With MS1, we obtain for YFeB in P4/nmm, no. 129 ((001) in-plane biaxial strain of +1%) (remark: doubtful: it relaxed to a cell whose proportions differ from the given one's by over 8%) an average volume per atom of 16.1 A^3/atom.
Measurements on unstrained Ta2B (I4/mcm) find a volume of 13.56 Å³/atom (diffraction). Calculations on Ta2B (ditantalum boride) in I4/mcm, no. 140 ((001) in-plane biaxial strain of +3%) with LDA yield an average volume per atom of 13.7 A^3/atom.
With r2SCAN, we obtain for RhPtAs in F-43m, no. 216 an average volume per atom of 16.1 A^3/atom.
With LDA, we obtain for MoSe2 (molybdenum diselenide) in C2/m, no. 12 an average volume per atom of 19.7 A^3/atom.
Calculations on La2Fe2Si2B in C2/m, no. 12 with r2SCAN yield an average volume per atom of 18.6 A^3/atom.
With PBE0, we obtain for chalcopyrite cadmium tin arsenide an average volume per atom of 28.3 A^3/atom.
In experiments on BiVO4 (Pbcn), the volume is 13.44 Å³/atom (diffraction). Calculations on BiVO4 (bismuth vanadate) in P21/m, no. 11 with r2SCAN+D4 yield an average volume per atom of 14.7 A^3/atom.
With r2SCAN, we obtain for Sr4Al3Sn in Pmm2, no. 25 an average volume per atom of 34.0 A^3/atom.
In experiments on As2Te3 (C2/m), the volume is 28.47 Å³/atom (diffraction). With r2SCAN+D4+SOC, we obtain for alpha-arsenic telluride an average volume per atom of 29.5 A^3/atom.
With r2SCAN, we obtain for Ag4AuZn5 in P4/mmm, no. 123 an average volume per atom of 15.5 A^3/atom.
Calculations on Na2NiCoF8 in Cmmm, no. 65 with r2SCAN+U yield an average volume per atom of 12.3 A^3/atom.
With LDA, we obtain for ordered LiSrP0.5As0.5 in P-6m2, no. 187 an average volume per atom of 21.6 A^3/atom.
Calculations on Au3AgIn3Sb2 in C2221, no. 20 with SevenNet-0 (machine-learned potential) yield an average volume per atom of 24.9 A^3/atom.
Calculations on HfPt2Au in I4/mmm (-1% biaxial strain in the (001) plane) with r2SCAN yield an average volume per atom of 16.5 A^3/atom.
With PBEsol, we obtain for ordered Ga0.4Al0.6N in Imm2, no. 44 an average volume per atom of 10.8 A^3/atom.
In experiments on unstrained NaGaO2 (Pna21), the volume is 13.12 Å³/atom (diffraction). Calculations on NaGaO2 (sodium gallate) in R-3m, no. 166 ((0001) in-plane biaxial strain of +2%) with PET-OMat-S (machine-learned potential) yield an average volume per atom of 11.1 A^3/atom.
Calculations on Sr3Cu4Zn4 in C2/m (no spin) with r2SCAN yield an average volume per atom of 21.1 A^3/atom.
With r2SCAN+rVV10, we obtain for AgIn5Te4S4 in P-42m, no. 111 an average volume per atom of 30.1 A^3/atom.
Calculations on LiScCuAl in F-43m, no. 216 with HSE12s yield an average volume per atom of 15.4 A^3/atom.
With r2SCAN+rVV10, we obtain for Ga3Se4 in P-3m1, no. 164 an average volume per atom of 23.9 A^3/atom.
In the lab, CeCu5Au (Pnma) shows a volume of 15.53 Å³/atom (diffraction). Calculations on CeCu5Au in Pnma, no. 62 with r2SCAN yield an average volume per atom of 15.2 A^3/atom.
Calculations on Mn2FeIn in F-43m, no. 216 with PBEsol (remark: not the ground state) yield an average volume per atom of 13.6 A^3/atom.
With HSE06+D3, we obtain for SiBr2Cl in C2/m (at 1 GPa) an average volume per atom of 30.9 A^3/atom.
Calculations on Al7N2P3As2 in R3m, no. 160 with GFN1-xTB (tight binding) yield an average volume per atom of 19.0 A^3/atom.
With r2SCAN+SOC, we obtain for TiIrPdCu in F-43m, no. 216 an average volume per atom of 14.0 A^3/atom.
With HSE06, we obtain for BaIrPdO6 in P312 an average volume per atom of 15.0 A^3/atom.
With rVV10, we obtain for BaPbI in R-3m, no. 166 an average volume per atom of 44.1 A^3/atom.
With r2SCAN, we obtain for Ti2CN4 in P-3m1, no. 164 an average volume per atom of 10.5 A^3/atom.
Calculations on V6RhAu in Pm-3, no. 200 with r2SCAN yield an average volume per atom of 13.9 A^3/atom.
Calculations on Ba2GeO2S2 in P21/m, no. 11 with r2SCAN yield an average volume per atom of 22.5 A^3/atom.
Calculations on Ge3Si6C in R3m, no. 160 with r2SCAN yield an average volume per atom of 18.9 A^3/atom.
Calculations on Cm4NiRh3 in Pmm2, no. 25 with r2SCAN yield an average volume per atom of 21.3 A^3/atom.